[DFT-r2SCAN] Ga6LaZn (P4/mmm): ħω_p (intraband, unscreened) = 6.07 eV, minimum unscreened plasma energy over polarizations = 3.19 eV, position of the lowest plasmon resonance = 13.90 eV, plasmonic quality factor −ε_1/ε_2 at 633 nm = 0.10, α_s (opaque sample) = 32 %, T_vis of a 10 nm film = 18 %
[r²SCAN+rVV10] BaLa5P6 (C2/m): lightness (L*) = 59, CIELAB a* (+ red, − green) = 0.00, CIELAB b* = 1, C*_ab = 1
[r²SCAN+rVV10] As2K8Te (Immm): n(Te 5s) per atom summed over filled states = 1.8, mean energy of the filled tellurium 5s states measured from the valence band edge = -10.56 eV, n(Te 5p) per atom summed over filled states = 5.3, mean energy of the filled tellurium 5p states measured from the valence band edge = -2.21 eV
[DFT-r2SCAN] Au2CaLa (P21/m): absolute value of eQV_zz/h at the lanthanum nucleus = 33.6 MHz, highest-frequency La NQR line = 7.13 MHz
[r²SCAN+rVV10 shifted to the HSE06 gap] C6H8O2 (C2/m): n_∞ = 1.62, high-frequency dielectric constant = 2.63, refractive index at 589 nm = 1.63, long-wavelength refractive-index anisotropy = 0.020, birefringence value (Δn) at λ = 589 nm = 0.021, Abbe coefficient = 75
[DFT-r2SCAN] Ga4Ni5Zn (P4/mmm): N(E_F) = 0.44 per eV per atom
[DFT-PBEsol] MnFe2Al3 (P4/mmm) (remark: without LO-TO splitting): highest-frequency Γ mode without LO–TO splitting = 354 cm-1
[DFT-r2SCAN] La2CoIr4As3 (P-4m2): on-site magnetic moment m_Co = 2.12 μ_B
[r²SCAN+rVV10] Ba4GeI4 (C2/m): energy separation between the two highest valence bands = 0.21 eV
[r²SCAN+rVV10] amorphous Si82H18 (density 2.341 g/cm³) (remark: a learned potential made the glass): isotropic pressure = 5.3 GPa
[DFT-PBEsol] hexagonal Ga2S3 (P61), +2% biaxial strain in the (0001) plane, other dimensions held (remark: without LO-TO splitting): highest-frequency Γ mode without LO–TO splitting = 391 cm-1 [measured: unstrained Ga2S3 (Cc): highest zone-centre phonon 411 cm⁻¹ (powder, infrared spectroscopy)]
[DFT-r2SCAN] Al9Ce2Ir3 (Cmcm): spin polarization of the current (negative for minority spin) = 0.00 %, smallest unscreened plasma frequency for any polarisation direction = 1.53 eV, intraband plasma frequency maximised over crystal directions = 2.12 eV, resistivity scaling figure of merit ρ_0 × λ = 38.9 10⁻¹⁶ Ω m², ρ_0λ along the optimal transport axis = 30.1 10⁻¹⁶ Ω m², highest ρλ among the transport axes = 59.4 10⁻¹⁶ Ω m²
[DFT-r2SCAN] InPSZn (R3m): hull distance = 67 meV per atom, cohesive energy (E_coh) = 3.17 eV/atom, theoretical density = 4.40 g/cm3
[DFT-r2SCAN] K2Cu3US5 (Cmcm): shear modulus = 21.9 GPa, E = 55.2 GPa, Poisson's ratio ν = 0.26, theoretical density = 4.58 g/cm3, incompressibility K = 37.0 GPa, elastic anisotropy (universal index) = 0.77
[r²SCAN+rVV10] C10H10N8 (P21/c): electron DOS mass m_de = 1.7 m_0, effective conduction band density of states (300 K) = 5.7e+19 cm^-3, energy of the next conduction band above the lowest one = 0.25 eV, hole effective mass = 3.6 m_0, valence band DOS mass = 7.8 m_0, 300 K effective density of valence-band states N_V = 5.5e+20 cm^-3
[r²SCAN+U] GeMoO6Pa (P-31c): absolute value of eQV_zz/h at the molybdenum nucleus = 0.436 MHz, highest-frequency Mo NQR line = 0.131 MHz, V_zz(O) = 8.01 ×10²¹ V/m², asymmetry parameter η of the O EFG tensor = 0.57, absolute value of eQV_zz/h at the oxygen nucleus = 4.96 MHz, highest-frequency O NQR line = 1.41 MHz
[GAM] MoTa8 (I4/mmm): calculated band gap = 0.0 eV
[r²SCAN+rVV10] F6GeHg3S2 (P-3m1): V_zz(Ge) = 0.80 ×10²¹ V/m², asymmetry parameter η of the Ge EFG tensor = 0.00, absolute value of eQV_zz/h at the germanium nucleus = 3.77 MHz, highest-frequency Ge NQR line = 0.629 MHz, V_zz(S) = -7.03 ×10²¹ V/m², asymmetry parameter η of the S EFG tensor = 0.00
[r²SCAN+U shifted to the HSE06 gap] CrMgO8P2Sr (P-1): n_∞ = 1.67, high-frequency dielectric constant = 2.80, refractive index at 589 nm = 1.69, long-wavelength refractive-index anisotropy = 0.019, birefringence value (Δn) at λ = 589 nm = 0.021, Abbe coefficient = 67
[DFT-r2SCAN] Ge2Ni3Sr2 (Pmma): imaginary part of the interband dielectric function at 3 eV = 6.8, imaginary part of the interband dielectric function at 5 eV = 5.3
[r²SCAN+U+rVV10] CsK2MnCl5 (I4/mcm): hull distance = 26 meV per atom, theoretical density = 2.82 g/cm3
[DFT-PBEsol] δ-H2Ti: lattice parameter along the a axis = 4.375 Å [measured: a = 4.458 Å (fcc, X-ray diffraction)]
[r²SCAN+rVV10] AgBr6LaLi2 (R3): effective hole mass parallel to the ab plane = 3.3 m_0, effective mass of holes in the c direction = 2.1 m_0
[r²SCAN+rVV10] As2CsCu3Rb2 (R-3m): average volume per atom = 27 Å³ per atom